Computed values

Within r2SCAN, Ag2PdO2 (silver palladium oxide) (Immm, orthorhombic) (at 300 K) is found to have a frequency at 50% cumulative lattice thermal conductivity of 112 cm⁻¹ and a frequency at 90% cumulative lattice thermal conductivity of 254 cm⁻¹.
Ba2Au3InSb4 (barium gold indium antimonide) (P-4m2, tetragonal) was studied in r2SCAN+rVV10, where its absorption cross section per particle volume (C_abs/V) for a small sphere immersed in water, 400 to 700 nm equals 15 μm²/μm³ and its absorption cross section per particle volume (C_abs/V) for a small sphere immersed in water, 700 to 1350 nm equals 6.0 μm²/μm³.
Within PBEsol, Ti2MoC2Si (P-6m2) is found to have a volume of 11.7 A^3/atom.
Within r2SCAN, TiFe2Al (P4/mmm) (-2.25% biaxial strain in the (100) plane, other dimensions held) is found to have a lowest optical-branch frequency at the BZ center (negative for an imaginary mode) of 213.8 cm⁻¹.
Within r2SCAN, the (20-21) surface of YRh6As4 (P-6m2) is found to have a r²SCAN ΔE_ads(O) of -0.62 eV, a r²SCAN ΔE_ads(C) of 2.04 eV and a carbon adsorption energy minus oxygen adsorption energy with the r2SCAN meta-GGA functional of 2.653 eV.
hexagonal LiPd(10-11) on a tetragonal Sr3SiO5(110) substrate was studied in r2SCAN+rVV10, where its shortest nearest-neighbour distance across the interface equals 1.79 Å and its dipole potential step across the interface equals 2.28 eV.
Within r2SCAN, wolframite-type W2ScNaO8 is found to have a zz component of the Na electric-field-gradient tensor in its principal axis system of -0.71 ×10²¹ V/m², a sodium electric field gradient (EFG) asymmetry parameter of 0.08, a Na quadrupolar coupling constant CQ (absolute value) of 1.78 MHz, a highest-frequency Na NQR line of 0.893 MHz, a zz component of the Sc electric-field-gradient tensor in its principal axis system of 2.61 ×10²¹ V/m² and a scandium electric field gradient (EFG) asymmetry parameter of 0.80.
Within optB88-vdW, neutral antisite aluminum on the gold sublattice (12-fold site) in Au4Ag3Al intermetallic (P4/mmm, tetragonal) (32-atom cell, from the pure elements) (remark: doubtful: it includes the strain energy of another functional's geometry) is found to have an E_form of -0.23 eV.
Zn3CdSe2Te2 (R3m, rhombohedral) was studied in HSE06, where its calculated Eg^dir equals 0.896 eV and its direction-averaged hole mass mh (harmonic mean) equals 0.308 m0.
Within r2SCAN + spin-orbit coupling, Ca4Sb2Te (I-42d, tetragonal) is found to have an a-axis Seebeck coefficient αa (undoped, T = 900 K) of 524 μV K⁻¹ and a Seebeck coefficient along c at zero doping and T = 900 K of 384 μV K⁻¹.
Within r2SCAN+rVV10, BiInSe2 (bismuth indium selenide) (R-3m, rhombohedral) is found to have a mean atoms-in-molecules (AIM) basin volume for Bi of 24.9 Å^3, a mean atoms-in-molecules (AIM) basin volume for In of 25.6 Å^3 and a mean atoms-in-molecules (AIM) basin volume for Se of 30.8 Å^3.
Cs2KCdF6 (Fm-3m) was studied in r2SCAN, where its magnetisation μ0M equals 0.058 T and its spin polarization ratio at the Fermi level equals -100 %.
A neutral nitrogen vacancy in MgMnN2 (magnesium manganese nitride) (R-3m, rhombohedral) was studied in r2SCAN+rVV10, where its change in total cell magnetization due to one vacancy equals 1 Bohr magnetons.
Within HSE06+D3, ordered In0.25Al0.75Sb (Pmn2_1, orthorhombic) is found to have a net magnetization of 0.00 μB per atom.
MnNp2N3 (Immm) was studied in r2SCAN, where its electronic density of states N(EF) with SO coupling equals 0.39 per eV per atom.
Within r2SCAN, Ca2Ni4PdAs3 (calcium nickel palladium arsenide) (P-4m2, tetragonal) is found to have an unscreened plasma frequency of 3.92 eV, a root-mean-square Fermi velocity of 3.76 ×10⁵ m/s, a ρ0 × λ of 12.4 ×10⁻¹⁶ Ω m², an ωp,min of 2.91 eV, an ωp,max of 4.34 eV and a ρλ product along the best axis of 10.2 ×10⁻¹⁶ Ω m².
Within r2SCAN+rVV10 shifted to the HSE06 gap, silver tetrachloroaurate (C2/c, monoclinic) is found to have a calculated onset–gap separation (E_onset − E_gap) of 0.41 eV, a direct absorption edge (α = 10 μm⁻¹) of 2.47 eV, an absorption coefficient at 589 nm from direct transitions of 0.28 per μm and a photovoltaic efficiency limit of a 0.5 μm film from direct optical transitions of 15.2 %.
Within r2SCAN, LaZnAl (Imma) is found to have a formation enthalpy of -0.45 eV/atom.
MgNi10P3 (magnesium nickel phosphide) (Fm-3m, cubic) was studied in r2SCAN, where its unscreened Drude plasma frequency ħω_p equals 2.31 eV, its lowest plasmon energy equals 20.17 eV, its −Re(ε)/Im(ε) at a wavelength of 633 nm equals 0.35, its solar absorptance of an opaque sample equals 42 %, its fraction of daylight transmitted by a 10-nm-thick film equals 31 % and its average interband dielectric loss factor ε″ over the 800–2500 nm band equals 43.
Mn5FeGe3 (manganese iron germanide) (P6_3/mcm, hexagonal) was studied in r2SCAN, where its per-atom electron population of the occupied Ge(4p) states equals 3.4 and its occupied Ge 4p band centre relative to EF equals -4.07 eV.
dicesium hexachloroplutonate (Fm-3m, cubic) was studied in r2SCAN+rVV10, where its formation enthalpy equals -2.33 eV/atom. When Cs2PuCl6 (P-3m1) is measured, the formation enthalpy is -1950 kJ/mol, or -2.25 eV/atom (298 K, solution calorimetry in aqueous acid).
Within HSE06, the chlorine–vacancy complex (Cl_{S}–V_{S}) in 2H-tungsten disulfide (P6_3/mmc, hexagonal) is found to have a (1+/0) level relative to the valence band maximum of 0.49 eV, a (1+/0) level's depth below the conduction band minimum of 1.02 eV, a (0/1−) level relative to the valence band maximum of 1.21 eV and a (0/1−) level's depth below the conduction band minimum of 0.30 eV.
NiCu2Sn4 (C2/m) was studied in r2SCAN, where its volume equals 18.9 A^3/atom.
CsCrF4 (cesium chromium fluoride) (P-62m, hexagonal) was studied in r2SCAN+U, where its net magnetization equals 0.00 μB per atom.
Within HSE06, calcium oxide (P6_3/mmc, hexagonal) is found to have a calculated minimum direct band gap of 5.47 eV and a calculated Eg^SOC of 5.09 eV. When CaO (Fm-3m) is measured, the band gap is 6.9 eV (direct, from optical data). When CaO (NaCl type, Fm-3m) is measured, the smallest direct gap is 6.88 eV (single crystal, 2 K, direct gap at X point).
Within r2SCAN, Sr3Ag2Ge4 (C2/m) is found to have a CIE 1976 lightness of 70, an a* (CIELAB colour) of 1, a yellowness (b*) of -3 and a C* of 3.
CsZn4As3 (cesium zinc arsenide) (P4/mmm, tetragonal) (at 300 K) was studied in r2SCAN, where its a-axis κph within one 100 nm crystallite equals 1.7 W m⁻¹ K⁻¹, its lattice thermal conductivity along the b axis within a single 100 nm grain equals 1.7 W m⁻¹ K⁻¹ and its κL ∥ c (within one 100 nm grain) equals 0.49 W m⁻¹ K⁻¹.
Ru5Rh intermetallic (Cm, monoclinic) was studied in r2SCAN (remark: metallic, and in good metals electrons carry most of the heat), where its K/G equals 1.73, its P-wave velocity VP equals 6.85 km/s, its transverse elastic wave velocity vt equals 3.91 km/s, its mean acoustic wave velocity equals 4.35 km/s, its ΘD equals 543 K and its theoretical minimum κL equals 1.4 W m⁻¹ K⁻¹.
BaThBr6 (barium thorium bromide) (Pmma, orthorhombic) was studied in r2SCAN+rVV10, where its specific heat cv at 298 K equals 0.230 kJ/(kg K).
Within r2SCAN+rVV10, AlFrPo2 (C2/c, monoclinic) is found to have a NN Al–Po separation of 2.73 Å and a NN Fr–Po separation of 4.06 Å.
Within r2SCAN+rVV10 shifted to the HSE06 gap, KHg2VBr8 (P-1) is found to have a 589 nm refractive index along an indicatrix axis inclined at 31° to b of 1.97, a n (λ = 589 nm, E at 34° to a) of 2.05 and a principal refractive index at 589 nm (axis inclined 27° to c) of 2.19.
Within r2SCAN+U, rutile MoO2 (P42/mnm) is found to have an average phonon frequency of 371 cm⁻¹, a θD (from mean phonon frequency) of 711 K, a largest phonon DOS gap of 0 cm⁻¹, a phonon zero-point energy EZP of 68.9 meV atom⁻¹ and a specific heat cv at 298 K of 0.443 kJ/(kg K).